## BaSe3 (space group P-42_1m, No. 113), temperature: 300, grain: 20
PBEsol results
largest principal value of the PBEsol BTE lattice thermal conductivity tensor at 300 K: 1.12 W/mK
directionally averaged isotopically pure lattice thermal conductivity κ_lat at 300 K from the Boltzmann transport equation with the PBEsol functional: 1.13 W/mK
four-phonon scattering fraction for heat-carrying phonons at 300 K (BTE, PBEsol): 7.0 %
phonon mean free path at 50% cumulative lattice thermal conductivity at 300 K (BTE, PBEsol): 12.3 nm
phonon thermal conductivity in the a direction at 300 K from the BTE with PBEsol force constants: 1.12 W/mK
lattice thermal conductivity along the b axis at 300 K from the Boltzmann transport equation with PBEsol: 1.12 W/mK
measured: thermal conductivity = 1.07 W/(m K) (polycrystal, 295 K, total thermal conductivity of a semiconductor)